First-principles data

r2SCAN+rVV10 gives PuEr3Rb3S8 (R-3m) a V/N of 28.1 A^3/atom. r2SCAN+rVV10 gives Mg3Si2Te6 (P-31c) a V/N of 28.8 A^3/atom. r2SCAN+rVV10 gives Cu2CrS4 (P-42m) a V/N of 19.9 A^3/atom. r2SCAN+rVV10 gives CuBaS3 (P21) a V/N of 24.0 A^3/atom. Measurements on Pb3P2O8 (C2/c) find a volume of 15.05 Å³/atom (diffraction). r2SCAN+rVV10 predicts that monoclinic Pb3P2O8 (C2/c) has a V/N of 13.7 A^3/atom. EAM (force field) predicts that Pt2NiCo21 (Immm) has a V/N of 11.4 A^3/atom. PBEsol predicts that Cu3NiCo (I4mm) has a V/N of 10.9 A^3/atom. PET-MAD-S 1.6 (machine-learned potential) predicts that Pd2PtCoSi5 (P3m1) (+3% axial strain in the [0001] direction) has a V/N of 15.3 A^3/atom.